DFT results

compound  space group  method  result  measured
Zr2MnFe3  P63/mmc, no. 194  r2SCAN  field gradient Vzz (Zr) 0.49 ×10²¹ V/m²; field gradient's asymmetry (Zr) 0.00; quadrupole coupling size (Zr) 2.10 MHz; highest NQR line (Zr) 0.630 MHz; field gradient Vzz (Mn) -4.53 ×10²¹ V/m²; field gradient's asymmetry (Mn) 0.00  -
olivine LFP  -  r2SCAN+U  field gradient Vzz (Li) 0.131 ×10²¹ V/m²; field gradient's asymmetry (Li) 0.85; quadrupole coupling size (Li) 0.127 MHz; highest NQR line (Li) 0.071 MHz; field gradient Vzz (Fe) 19.7 ×10²¹ V/m²; field gradient's asymmetry (Fe) 0.19  field gradient asymmetry 0.77 (for Fe, at 4.2 K, by Mössbauer spectroscopy, on a powder)
Tl3(HSeO4)(SeO4)  Cm, no. 8  r2SCAN  field gradient Vzz (H) 1.88 ×10²¹ V/m²; field gradient's asymmetry (H) 0.27; quadrupole coupling size (H) 0.130 MHz; highest NQR line (H) 0.106 MHz  -
Sr3W2O9  C2/c, no. 15  r2SCAN  field gradient Vzz (W) 25.3 ×10²¹ V/m²; field gradient's asymmetry (W) 0.87  -
La2RuCuZn  P21/m  r2SCAN  field gradient Vzz (Ru) -13.7 ×10²¹ V/m²; field gradient's asymmetry (Ru) 0.10; quadrupole coupling size (Ru) 152 MHz; highest NQR line (Ru) 45.6 MHz; field gradient Vzz (Cu) -3.95 ×10²¹ V/m²; field gradient's asymmetry (Cu) 0.32  -
Cs2RbAg3Sb2  R-3m, no. 166  r2SCAN+rVV10  field gradient Vzz (Cs) 6.30 ×10²¹ V/m²; field gradient's asymmetry (Cs) 0.00; quadrupole coupling size (Cs) 0.522 MHz; highest NQR line (Cs) 0.112 MHz; field gradient Vzz (Rb) -1.26 ×10²¹ V/m²; field gradient's asymmetry (Rb) 0.00  -
V2NiGe  P21/m, no. 11  r2SCAN  field gradient Vzz (Ni) 1.91 ×10²¹ V/m²; field gradient's asymmetry (Ni) 0.10; quadrupole coupling size (Ni) 7.49 MHz; highest NQR line (Ni) 3.75 MHz; field gradient Vzz (Ge) 6.05 ×10²¹ V/m²; field gradient's asymmetry (Ge) 0.28  -
FrBiCdCl6  P312, no. 149  r2SCAN+rVV10  field gradient Vzz (Cd) -0.43 ×10²¹ V/m²; field gradient's asymmetry (Cd) 0.00; field gradient Vzz (Cl) -8.11 ×10²¹ V/m²; field gradient's asymmetry (Cl) 0.69; quadrupole coupling size (Cl) 16.0 MHz; highest NQR line (Cl) 8.62 MHz  -
NaBi5Ta4O18  Cm  r2SCAN  field gradient Vzz (Na) -0.47 ×10²¹ V/m²; field gradient's asymmetry (Na) 0.18; quadrupole coupling size (Na) 1.18 MHz; highest NQR line (Na) 0.595 MHz  -
SrPt2CuSi2  P-3m1, no. 164  r2SCAN  field gradient Vzz (Sr) -3.36 ×10²¹ V/m²; field gradient's asymmetry (Sr) 0.00; quadrupole coupling size (Sr) 24.8 MHz; highest NQR line (Sr) 4.13 MHz; field gradient Vzz (Cu) 2.13 ×10²¹ V/m²; field gradient's asymmetry (Cu) 0.00  -
K3AcPu2Te6  C2/m  r2SCAN+rVV10  field gradient Vzz (Ac) 7.36 ×10²¹ V/m²; field gradient's asymmetry (Ac) 0.04  -
Ba2CaBiO6  Fm-3m, no. 225  r2SCAN  field gradient Vzz (Ba) 0.00 ×10²¹ V/m²; field gradient Vzz (Ca) 0.00 ×10²¹ V/m²; field gradient Vzz (Bi) 0.00 ×10²¹ V/m²; field gradient Vzz (O) 5.23 ×10²¹ V/m²; field gradient's asymmetry (O) 0.00; quadrupole coupling size (O) 3.24 MHz  -